| Compound | Symmetry | System | observed | Functional | Remark | Result |
|---|---|---|---|---|---|---|
| Ba₄Bi₃ZnO₁₂ | Im3̄m | - | - | DFT-r2SCAN | - | elastic constant C11 216 GPa; elastic constant C12 74.8 GPa; elastic constant C44 69.2 GPa |
| ZrPd₅Al₄ | P4/mmm | - | - | DFT-r2SCAN | - | average Bader charge of Zr 1.27 e; average Bader charge of Pd -1.72 e; average Bader charge of Al 1.83 e |
| Li₂ScIO₆ | R3 | substitutional carbon on the oxygen site (C_O), 9b site (0.01, 0.38, 0.45) | - | r2SCAN with HSE06 band edges | further charges may be stable | number of unpaired spins in charge state +4 0.00; number of unpaired spins in charge state +2 0.00; number of unpaired spins in charge state +1 1; number of unpaired spins in charge state 0 0.00 |
| C10H8N8 | P-1 | - | - | r2SCAN+rVV10 | - | minimum H–N interatomic distance 1.02 Å; minimum C–H interatomic distance 1.08 Å; minimum C–N interatomic distance 1.33 Å |
| FrAmSe2 | R-3m | - | - | r2SCAN+rVV10 | - | theoretical energy band gap 0.00 eV |
| monoclinic zirconium(IV) oxide | P2₁/c | tantalum–strontium complex (Ta_Zr–Sr_Zr) | - | DFT-HSE06 | - | (-1/-2) CTL above the VBM 4.91 eV; (-1/-2) CTL below the CBM 0.29 eV |
| PbGaBrCl₂ | P2₁/m | - | - | r2SCAN+rVV10 | - | E_hull 133 meV per atom; E_coh per atom 3.06 eV per atom; density ρ 4.38 g/cc; heat of formation with spin-orbit effects included -0.949 eV per atom |
| TiSi(001)/ZnSe(110) junction | - | - | - | r2SCAN+rVV10 | this method failed a lab check: work of separation | interface separation energy 0.91 J/m² |
| Ba2MgAs2 | P21/c | - | - | r2SCAN+rVV10 | - | atomic volume 31.7 Å³ per atom |
| MoRu2Co | P4/mmm | - | - | PET-OMat-S (machine-learned potential) | without LO-TO splitting | ω_max(Γ) 191 cm^-1 |
| SrHg(110)/TiH₂(101) junction | - | - | - | r2SCAN+rVV10 | - | interface separation energy 1.21 J/m²; d_min (film–substrate) 2.26 Å; work function of SrHg minus that of TiH₂ -1.34 eV |
| Ti₂VSi₆ | C222 | (001) surface plane, film thickness 6.5 Å | - | DFT-HSE06 | - | workfunction 3.57 eV |
| K₂MnGeF₆ | R3̄ | (101̄0) surface plane, film thickness 3.5 Å | - | PBEsol+U | doubtful: it includes the strain energy of another functional's geometry | surface formation energy 0.33 J/m² |
| Ti2TaPb | P4/mmm | - | - | DFT-r2SCAN | - | avg. Bader vol. (Ti) 12.5 Å^3; avg. Bader vol. (Ta) 22.9 Å^3; avg. Bader vol. (Pb) 26.8 Å^3 |
| Al₄SiO₈ | C2/m | - | - | DFT-r2SCAN | - | electron effective mass along [010] 0.39 m_0; effective electron mass at 6° to the [101̄] direction 0.42 m_0; effective electron mass at 12° to the [101] direction 0.46 m_0 |
| LaS(100)/Ta₃AlC₂(0001) junction | - | - | - | r2SCAN+rVV10 | - | interface separation energy 2.07 J/m²; d_min (film–substrate) 2.63 Å; work function of LaS minus that of Ta₃AlC₂ -3.07 eV |
| Ra₂TaMoO₆ | Fm3̄m | - | - | DFT-r2SCAN | - | Curie–Weiss temperature -528 K |
| BaGa₂I₈ | C2/m | - | - | r2SCAN+rVV10 shifted to the HSE06 gap | - | refractive index along the b axis at 589 nm 2.12; refractive index at 589 nm at 39° to the c axis 2.14; refractive index n at 21° from [100] (λ = 589 nm) 2.19 |
| La₅MgIn₄ | P4/mmm | - | - | DFT-r2SCAN | - | DOS spin polarization at EF -12 % |
| Li₄Be₃(PO₄)₃Br | P4̄3n | - | - | DFT-r2SCAN | signs depend on the cell's orientation | r41^el -0.34 pm/V |
| MoTa2W3 | P2/m | - | - | EAM (force field) | - | atomic volume 16.4 Å³ per atom |
| alpha-MnMoO4-type CrVO4 | C2/m | at 300 K | - | r2SCAN+U | - | a-axis phonon thermal conductivity κph 9.5 W m-1 K-1; lattice thermal conductivity along the b axis 8.1 W m-1 K-1; κL along c 10 W m-1 K-1 |
| NbO (niobium(II) oxide) | Pm3̄m | under uniaxial strain of +1.5% in the [111] direction | unstrained NbO (Pm-3m): volume = 12.44 Å³/atom (diffraction) | DFT-r2SCAN | - | atomic volume 12.6 Å³ per atom |
| Y₂IrSn₂ | C2/m | - | - | DFT-r2SCAN | - | formation enthalpy -0.89 eV per atom |